Computed values

## AgNi$_{2}$Sn in No. 225
DFT (PBEsol) results
average DOS within approximately ±0.2 eV of the Fermi level: 0.549 states/eV per atom
Fermi velocity averaged over the Fermi surface: 6.315 10⁵ m/s
arithmetic mean of the Voigt and Reuss shear moduli: 35.22 GPa
VRH Young's modulus: 98.37 GPa
elastic modulus C$_{11}$: 168.9 GPa
elastic modulus C$_{12}$: 153.2 GPa

## PdTe$_{2}$ in No. 164, ε$_{biax}$ = +2.4% in the (0001) plane, all other strains zero
DFT (PBE) results
average DOS within approximately ±0.2 eV of the Fermi level: 0.497 states/eV per atom
Fermi velocity averaged over the Fermi surface: 5.894 10⁵ m/s
strain-induced change in total energy: 12.78 meV per atom
average in-plane stress (σ$_{xx}$ + σ$_{yy}$)/2 (tensile > 0): 3.144 GPa

## B2 ScRu
DFT (r2SCAN) results
average DOS within approximately ±0.2 eV of the Fermi level: 0.810 states/eV per atom

## SnS in No. 187
DFT (LDA) results
average DOS within approximately ±0.2 eV of the Fermi level: 0.257 states/eV per atom
Fermi velocity averaged over the Fermi surface: 7.061 10⁵ m/s
arithmetic mean of the Voigt and Reuss shear moduli: 17.80 GPa
VRH Young's modulus: 48.27 GPa
elastic modulus C$_{11}$: 57.65 GPa
elastic modulus C$_{12}$: 40.75 GPa
expt.: SnS (Pnma): shear modulus 23.1 GPa (at room temperature, from the speeds of sound, on a sintered polycrystal), Young's modulus 39.6 GPa (ultrasonic pulse echo)

## L12 Ni$_{3}$Si, [110] axis strained uniaxially by -2.4%
DFT (r2SCAN) results
remark: doubtful
average DOS within approximately ±0.2 eV of the Fermi level: 0.453 states/eV per atom

## NiSi in No. 62, keeping the PtSi lattice
DFT (PBEsol) results
average DOS within approximately ±0.2 eV of the Fermi level: 0.335 states/eV per atom

## CuCd$_{4}$As$_{3}$ in No. 187
rev-vdW-DF2 results
average DOS within approximately ±0.2 eV of the Fermi level: 0.325 states/eV per atom

## CaGe$_{2}$ in No. 139
DFT (PBE) results
average DOS within approximately ±0.2 eV of the Fermi level: 0.506 states/eV per atom
Fermi velocity averaged over the Fermi surface: 5.620 10⁵ m/s

## Hf2TiC3 in P-3m1
DFT (r2SCAN) results
average DOS within approximately ±0.2 eV of the Fermi level: 0.126 states/eV per atom
arithmetic mean of the Voigt and Reuss shear moduli: 188.4 GPa
VRH Young's modulus: 450.7 GPa
elastic modulus C$_{11}$: 497.1 GPa
elastic modulus C$_{12}$: 120.1 GPa
elastic modulus C$_{13}$: 125.1 GPa

## MnS$_{2}$, atomically thin sheet, 2L, parallel, top-layer S over bottom-layer Mn
DFT (LDA) results
average DOS within approximately ±0.2 eV of the Fermi level: 0.523 states/eV per atom
spin polarisation in the vicinity of the Fermi level: -17.65 %
maximum site-projected spin moment: 2.602 Bohr magnetons

## Ge$_{2}$SiC in No. 115, [001] axis strained uniaxially by -3%
DFT (LDA) results
average DOS within approximately ±0.2 eV of the Fermi level: 0.053 states/eV per atom

## CaFeCoP$_{2}$(100) surface in No. 119, 3.8-Å-thick slab
DFT (PBE) results
remark: doubtful
average DOS within approximately ±0.2 eV of the Fermi level: 0.954 states/eV per atom

## TiN, keeping the HfN lattice
RPBE results
average DOS within approximately ±0.2 eV of the Fermi level: 0.595 states/eV per atom
Fermi velocity averaged over the Fermi surface: 5.371 10⁵ m/s
isotropically averaged Drude plasma energy: 6.264 eV
direction-averaged resistivity scaling figure of merit (ρ$_{0λ}$): 6.964 10⁻¹⁶ Ω m²
expt.: unstrained TiN (Fm-3m): plasma energy 7 eV

## B2 LaHg(110) surface, 11.1-Å-thick slab
DFT (r2SCAN) results
average DOS within approximately ±0.2 eV of the Fermi level: 1.227 states/eV per atom

## TaWMoRh in No. 216
DFT (PBEsol) results
average DOS within approximately ±0.2 eV of the Fermi level: 1.212 states/eV per atom
Fermi velocity averaged over the Fermi surface: 3.155 10⁵ m/s
arithmetic mean of the Voigt and Reuss shear moduli: 82.77 GPa
VRH Young's modulus: 225.6 GPa
elastic modulus C$_{11}$: 341.1 GPa
elastic modulus C$_{12}$: 241.1 GPa

## WP in No. 109
MS2 results
average DOS within approximately ±0.2 eV of the Fermi level: 0.518 states/eV per atom
Fermi velocity averaged over the Fermi surface: 4.897 10⁵ m/s

## FeSb in P63/mmc
DFT (PBEsol) results
remark: not the ground state
average DOS within approximately ±0.2 eV of the Fermi level: 0.873 states/eV per atom
Fermi velocity averaged over the Fermi surface: 3.245 10⁵ m/s
spin polarisation in the vicinity of the Fermi level: -36.24 %
maximum site-projected spin moment: 1.201 Bohr magnetons

## ε-HfH$_{2}$ in No. 139, ε$_{biax}$ = +1.6% in the (001) plane, all other strains zero
DFT (PBEsol) results
average DOS within approximately ±0.2 eV of the Fermi level: 0.163 states/eV per atom
Fermi velocity averaged over the Fermi surface: 5.151 10⁵ m/s
isotropically averaged Drude plasma energy: 3.976 eV
bare in-plane plasma frequency ω$_{p}$,ab: 3.946 eV
ω$_{p}$ ∥ c: 4.036 eV
direction-averaged resistivity scaling figure of merit (ρ$_{0λ}$): 19.47 10⁻¹⁶ Ω m²

## AlPN$_{2}$ in No. 115
PBE+D3(BJ) results
average DOS within approximately ±0.2 eV of the Fermi level: 0.213 states/eV per atom

## GaVS$_{2}$Se$_{2}$ in No. 115, -3% equibiaxial strain in (001)
DFT (LDA) results
average DOS within approximately ±0.2 eV of the Fermi level: 0.467 states/eV per atom
spin polarisation in the vicinity of the Fermi level: 61.41 %
maximum site-projected spin moment: 1.228 Bohr magnetons

## IrRu$_{5}$ in No. 187
DFT (r2SCAN) results
average DOS within approximately ±0.2 eV of the Fermi level: 0.799 states/eV per atom
isotropically averaged Drude plasma energy: 8.263 eV
bare in-plane plasma frequency ω$_{p}$,ab: 8.361 eV
ω$_{p}$ ∥ c: 8.063 eV
direction-averaged resistivity scaling figure of merit (ρ$_{0λ}$): 5.054 10⁻¹⁶ Ω m²
ρ$_{0λ}$ within the basal plane: 5.080 10⁻¹⁶ Ω m²

## D022 TiAl$_{3}$, -0.75% equibiaxial strain in (001)
DFT (PBEsol) results
average DOS within approximately ±0.2 eV of the Fermi level: 0.411 states/eV per atom
Fermi velocity averaged over the Fermi surface: 4.807 10⁵ m/s
isotropically averaged Drude plasma energy: 4.309 eV
bare in-plane plasma frequency ω$_{p}$,ab: 4.439 eV
ω$_{p}$ ∥ c: 4.034 eV
direction-averaged resistivity scaling figure of merit (ρ$_{0λ}$): 14.33 10⁻¹⁶ Ω m²

## B1 ScAs
DFT (PBEsol) results
average DOS within approximately ±0.2 eV of the Fermi level: 0.139 states/eV per atom
arithmetic mean of the Voigt and Reuss shear moduli: 57.94 GPa
VRH Young's modulus: 143.9 GPa
elastic modulus C$_{11}$: 214.9 GPa
elastic modulus C$_{12}$: 32.11 GPa
elastic modulus C$_{44}$: 42.35 GPa

## MoPt in Pmma, +0.75% biaxial strain in the (010) plane
DFT (r2SCAN) results
average DOS within approximately ±0.2 eV of the Fermi level: 0.621 states/eV per atom
Fermi velocity averaged over the Fermi surface: 4.240 10⁵ m/s
isotropically averaged Drude plasma energy: 5.287 eV
direction-averaged resistivity scaling figure of merit (ρ$_{0λ}$): 9.959 10⁻¹⁶ Ω m²
strain-induced change in total energy: 3.302 meV per atom
average in-plane stress (σ$_{xx}$ + σ$_{yy}$)/2 (tensile > 0): 4.647 GPa

## BeSiCS, sheet, two layers, turned 180°, S over S
LDA (VWN) results
average DOS within approximately ±0.2 eV of the Fermi level: 0.086 states/eV per atom

## rutile-type RhO$_{2}$, -4.5% equibiaxial strain in (110)
DFT (PBEsol) results
average DOS within approximately ±0.2 eV of the Fermi level: 0.536 states/eV per atom
isotropically averaged Drude plasma energy: 3.743 eV
direction-averaged resistivity scaling figure of merit (ρ$_{0λ}$): 11.22 10⁻¹⁶ Ω m²
strain-induced change in total energy: 96.11 meV per atom
average in-plane stress (σ$_{xx}$ + σ$_{yy}$)/2 (tensile > 0): -36.52 GPa

## Os in P63/mmc, at 4.5 GPa
DFT (PBEsol) results
average DOS within approximately ±0.2 eV of the Fermi level: 0.564 states/eV per atom
Fermi velocity averaged over the Fermi surface: 8.085 10⁵ m/s
isotropically averaged Drude plasma energy: 8.666 eV
bare in-plane plasma frequency ω$_{p}$,ab: 8.168 eV
ω$_{p}$ ∥ c: 9.586 eV
direction-averaged resistivity scaling figure of merit (ρ$_{0λ}$): 5.461 10⁻¹⁶ Ω m²

## ScAg$_{2}$ in No. 139
LDA (VWN) results
average DOS within approximately ±0.2 eV of the Fermi level: 0.398 states/eV per atom
Fermi velocity averaged over the Fermi surface: 5.141 10⁵ m/s

## HfZrVTe6 in P3m1
PBE+D3(BJ) results
average DOS within approximately ±0.2 eV of the Fermi level: 0.487 states/eV per atom
spin polarisation in the vicinity of the Fermi level: 42.08 %
maximum site-projected spin moment: 1.342 Bohr magnetons

## B2 CoAl in No. 221, +2.25% equibiaxial strain in (111)
BLYP results
average DOS within approximately ±0.2 eV of the Fermi level: 0.514 states/eV per atom
Fermi velocity averaged over the Fermi surface: 2.872 10⁵ m/s
isotropically averaged Drude plasma energy: 3.900 eV
bare in-plane plasma frequency ω$_{p}$,ab: 3.905 eV
ω$_{p}$ ∥ c: 3.891 eV
direction-averaged resistivity scaling figure of merit (ρ$_{0λ}$): 17.10 10⁻¹⁶ Ω m²

## PdNi in R-3m, (11-20) surface, 4.0 Å film
DFT (LDA) results
average DOS within approximately ±0.2 eV of the Fermi level: 1.885 states/eV per atom
spin polarisation in the vicinity of the Fermi level: -72.39 %
maximum site-projected spin moment: 0.923 Bohr magnetons

## TiMo in No. 221
DFT (r2SCAN) results
average DOS within approximately ±0.2 eV of the Fermi level: 1.711 states/eV per atom
Fermi velocity averaged over the Fermi surface: 4.272 10⁵ m/s
isotropically averaged Drude plasma energy: 8.529 eV
direction-averaged resistivity scaling figure of merit (ρ$_{0λ}$): 3.677 10⁻¹⁶ Ω m²